Calculated properties

r2SCAN predicts that Hf₄ZrRh in P4/mmm, no. 123 (remark: metallic, and in good metals electrons carry most of the heat) has a κ_e (Wiedemann–Franz, 300 K) of 15 W m⁻¹ K⁻¹, a B/G ratio of 2.32, a P-wave velocity V_P of 3.94 km s⁻¹, a transverse elastic wave velocity v_t of 2.06 km s⁻¹, an average elastic wave velocity v_m of 2.31 km s⁻¹, a Θ_D of 250 K and a minimum phonon thermal conductivity of 0.59 W m⁻¹ K⁻¹.
r²SCAN+U predicts that CrGeMoO₆ in P4₂nm, no. 102 has an average spin moment per Cr atom including induced moments of 3 μ_B and an average spin moment per Mo atom including induced moments of 1 μ_B.
r²SCAN+rVV10 gives the Cu₂C₃N₃H₅I₂ (102) surface in P-1, no. 2 (H termination above CN, from the bulk band edges) a conduction band minimum below the vacuum level of 2.73 eV.
r2SCAN predicts that Zn₃BeO₄ in I-42m, no. 121 has a NLO coefficient d_powder of 4.30 pm/V, a largest second-harmonic generation d coefficient for all-parallel polarisations of 5.88 pm/V and a Miller's delta of 0.178 pm/V.
r²SCAN+rVV10 predicts that the (1-10) surface of C22H4O2F8 in P-1 has a specific surface energy of 0.19 J m⁻².
r2SCAN gives La4OS4Cl2 in Cmc21 a convex hull distance ΔE_hull of 16 meV per atom, a cohesive energy of the solid of 5.81 eV per atom and a volumetric mass density of 4.79 g/cm³.
HSE06 predicts that Cs2PoI6 in Fm-3m has a calculated bandgap of 2.18 eV.
HSE06+SOC gives PtAu₂F₆ in P2₁/c, no. 14 a 900 K thermoelectric power (TEP) without doping of 124 μV/K.
r2SCAN gives FeNi₂Rh in I4/mmm, no. 139 a plasma energy ħω_p of 5.39 eV, a root-mean-square Fermi velocity of 5.93 ×10⁵ m/s, a ρ·λ of 11.3 ×10⁻¹⁶ Ω m², an ω_p,min of 5.24 eV, a largest principal value of ω_p of 5.66 eV and a ρλ product along the best axis of 9.63 ×10⁻¹⁶ Ω m².
HSE06 gives orthorhombic Ag2SO4 in Fddd a calculated bandgap of 3.01 eV. Measurements on it find an optical gap of 3.86 eV (at room temperature, by diffuse reflectance, on a polycrystalline sample).
GFN1-xTB (tight binding) gives wurtzite boron monophosphide a cell volume per atom of 12.0 Å³/atom. In the lab, BP (F-43m) shows a volume of 11.77 Å³/atom (diffraction).
PET-OMAD-S (machine-learned potential) gives BaSb₂B₂O₇ in R32, no. 155 a C44 of 15.14 GPa, a ν_VRH of 0.397, an isotropic aggregate V_P of 4.462 km s⁻¹, a polycrystalline transverse sound velocity of 1.847 km s⁻¹ and a θ_D from elastic constants of 259.9 K.
r2SCAN predicts that Y₄As₂PSe in P2/m, no. 10 has an E_F-referenced center of mass of the occupied P 3p partial DOS of -3.10 eV, a selenium 4p occupation number per atom of 4.7 and an E_F-referenced center of mass of the occupied Se 4p partial DOS of -4.79 eV.
r2SCAN gives Sr₂CaPd₇B₂ in R-3m, no. 166 an elastic shear modulus of 44.4 GPa, a Young's modulus of 116 GPa, a lateral contraction ratio ν of 0.31, a volumetric mass density of 7.87 g/cm³, a bulk modulus of elasticity of 102 GPa and a universal elastic anisotropy (A_U) of 0.55.
HSE06 gives substitutional sulfur on the oxygen site (SO) in scheelite-type calcium selenate an E(4+/3+) - E_VBM of 1.90 eV and an E_CBM - E(4+/3+) of 3.88 eV.
r²SCAN+rVV10 predicts that CaAtBr in C2/m, no. 12 has a convex hull distance ΔE_hull of 7 meV per atom, a volumetric mass density of 4.81 g/cm³ and a formation energy per atom including spin-orbit coupling of -1.855 eV per atom.